First-principles data

Fe2 Pd1 Zr6 (Immm, No. 71) | r2SCAN meta-GGA | volume per atom: 19.5 Å^3/atom
Mg1 O5 Sn1 Zn3 (Imm2, No. 44) | SOGGA | volume per atom: 13.0 Å^3/atom
SeO2 (Pmc21), +2% biaxial strain in the (010) plane | rev-vdW-DF2 (remark: doubtful: it relaxed to a cell whose proportions differ from the given one's by over 8%) | volume per atom: 14.6 Å^3/atom [expt.: unstrained SeO2 (P42/mbc): volume = 14.58 Å³/atom (139 K, diffraction)]
Hf26N35 (C2/m) | r2SCAN meta-GGA | volume per atom: 13.3 Å^3/atom
O1 Pd1 S2 Sr1 (Cmcm, No. 63) | r²SCAN+D3(BJ)-ATM | volume per atom: 18.4 Å^3/atom
Ag1 F6 Pt1 Rb1 (P312, No. 149) | r2SCAN meta-GGA | volume per atom: 19.3 Å^3/atom
Co1 Ge1 V1 (P63/mmc, No. 194), (0001) in-plane biaxial strain of -0.8% | PET-OMAD-S (machine-learned potential) | volume per atom: 12.0 Å^3/atom
Ge1 Na2 O5 Zr1 (P21/c, No. 14) | r2SCAN meta-GGA | volume per atom: 13.2 Å^3/atom [expt.: volume = 13.09 Å³/atom (diffraction)]
K2Mg3Pb2 (Ibam) | r²SCANh | volume per atom: 30.1 Å^3/atom
Ir1 S1 Sb1 (Pca21, No. 29) | HSE06 hybrid DFT | volume per atom: 18.4 Å^3/atom [expt.: volume = 18.23 Å³/atom (diffraction)]
YGaI (P-3m1) | r²SCAN+rVV10 | volume per atom: 28.6 Å^3/atom
SrCuAsSe3 (P21/m) | r2SCAN meta-GGA | volume per atom: 23.8 Å^3/atom
CoHf4S8 (C2/m) | r2SCAN meta-GGA | volume per atom: 20.1 Å^3/atom
YHf2N3 (P-3m1), -2% uniaxial strain along [0001] | mBEEF | volume per atom: 12.1 Å^3/atom
Ba2Zn2Si (C2/m) | r2SCAN meta-GGA | volume per atom: 30.5 Å^3/atom
Al2 Mg1 Se4 (Cccm, No. 66) | BLYP | volume per atom: 25.9 Å^3/atom
SrCu2S2 (I4/mmm) | r2SCAN meta-GGA | volume per atom: 17.8 Å^3/atom
Al1 Mo1 O3 (P21/m, No. 11) | r²SCAN+U | volume per atom: 11.9 Å^3/atom
Na1 O2 Rb5 Te1 (P4/mmm, No. 123) | GGA-PBEsol | volume per atom: 34.7 Å^3/atom
La3Zn2Si3 (Cmcm) | r2SCAN meta-GGA | volume per atom: 23.4 Å^3/atom
calcium metaplumbate (CaPbO3) (C2/m, No. 12) | MACE-MPA-0+D3(BJ) (machine-learned potential) | volume per atom: 15.4 Å^3/atom
Br3 Cs1 I1 Sc1 (P21/c, No. 14) | HSE06 hybrid DFT | volume per atom: 42.1 Å^3/atom
Si5 Ti2 (Pmmn, No. 59) | r2SCAN meta-GGA | volume per atom: 14.4 Å^3/atom
4H-silver (P63/mmc, No. 194), (0001) in-plane biaxial strain of -1% | HSE06 hybrid DFT | volume per atom: 17.5 Å^3/atom [expt.: unstrained Ag (P63/mmc): volume = 18.04 Å³/atom (diffraction)]
ScCuZn11 (C2/m) | r2SCAN meta-GGA | volume per atom: 14.4 Å^3/atom
Ag1 Co1 Cu1 Ti1 (P4mm, No. 99), 6 GPa | PET-OMat-S (machine-learned potential) | volume per atom: 13.6 Å^3/atom
C6 Mo2 Nb1 Si3 (P3m1, No. 156) | r2SCAN meta-GGA | volume per atom: 11.8 Å^3/atom
Al1 Si1 Te1 (R-3m, No. 166) | r²SCAN+rVV10 | volume per atom: 27.2 Å^3/atom
Li8 O8 Sn1 Ti1 (Amm2, No. 38) | MACE-MPA-0 (machine-learned potential) | volume per atom: 10.7 Å^3/atom
C1 N3 Ti2 V2 (Cmmm, No. 65) | HISS | volume per atom: 8.9 Å^3/atom
Tl2Sb3Te6 (C2/m) | r²SCAN+rVV10 | volume per atom: 33.7 Å^3/atom
Si1 Sn1 (Imm2, No. 44), 2 GPa | GFN1-xTB (tight binding) | volume per atom: 27.7 Å^3/atom